Calculated properties

Sr2ScRuO6 [P-1] by r²SCAN -> calculated density 5.48 g/cm3, ΔE vs. competing phases -70 meV atom⁻¹, cohesive energy per atom 5.87 eV atom⁻¹
monoclinic Cu2Ga2Te3S [C2], F dopant on a S site (F_S), at the allowed chemical potentials that minimize its formation energy by r2SCAN+rVV10 with HSE06 band edges -> formation energy ΔEf with the Fermi level at the center of the bandgap 1.88 eV
monoclinic rubidium lanthanum tungstate (RbLaW2O8) [C2/m], Eu dopant on a La site (Eu_La), at the allowed chemical potentials that minimize its formation energy by r2SCAN with HSE06 band edges -> formation energy ΔEf with the Fermi level at the center of the bandgap 0.12 eV
BaF2(111) on MgTiO3(0001) by r2SCAN+rVV10 with HSE06 band edges -> Ev(BaF2) - Ev(MgTiO3) -2.13 eV, Ec(BaF2) - Ec(MgTiO3) 1.44 eV
trigonal GaAl2N3 [P3m1] by mBJ -> computed smallest direct gap 4.033 eV [experiment: GaAl2N3 (alloy, P63mc): band gap = 4.87 eV (film, optical transmittance and reflectance)]
tetragonal Mn2Pd6Cu [P42/mnm] by r²SCAN (remark: metallic, and in good metals electrons carry most of the heat) -> ratio of bulk modulus to shear modulus 2.89, longitudinal sound velocity 4.77 km/s, shear-wave speed cs 2.32 km/s, average elastic wave velocity vm 2.61 km/s, Debye temperature (ΘD) 318 K, lower limit of lattice thermal conductivity 0.88 W/m-K
monoclinic HgIBr3 [C2/m] by r2SCAN+rVV10 -> minimum mercury–bromine bond distance d_min 2.45 Å, minimum iodine–bromine bond distance d_min 2.72 Å
orthorhombic germanium monosulfide, Ge-on-S antisite defect (Ge_S) by r2SCAN+rVV10 with HSE06 band edges (remark: further charges may be stable) -> ZPL of the conduction-band-to-defect transition (initial charge state 0) 0.96 eV, lattice relaxation energy for electron capture by the 0 charge state 0.26 eV, average phonon energy for electron capture in charge state 0 20 meV, lower bound on the electron–phonon coupling strength (Huang–Rhys S) for electron capture at defect charge 0 13.3, classical electron capture barrier for charge state 0 0.46 eV, luminescence peak if a centre of charge 0 captures an electron radiatively 0.70 eV
SnGeTe2 [R3m], electrons by HSE06 + SOC -> largest ratio of power factor to scattering time at 300 K 22 ×10¹⁰ W/(m K² s), largest ratio of power factor to scattering time at 600 K 65 ×10¹⁰ W/(m K² s), largest ratio of power factor to scattering time at 900 K 110 ×10¹⁰ W/(m K² s)
orthorhombic La2Y [Immm] by r²SCAN -> minimum lanthanum–yttrium bond distance d_min 3.57 Å
YPt2Sn [Cmcm] by r²SCAN -> optical dielectric constant (real part, 633 nm) -0.87, absorptive part ε2 of the complex permittivity for 633 nm light 16
ZrSeS on Mo0.5W0.5S2 by r2SCAN+rVV10 -> interface binding energy 15.8 meV Å⁻², van der Waals gap 3.32 Å, interface dipole Δ 0.0591 eV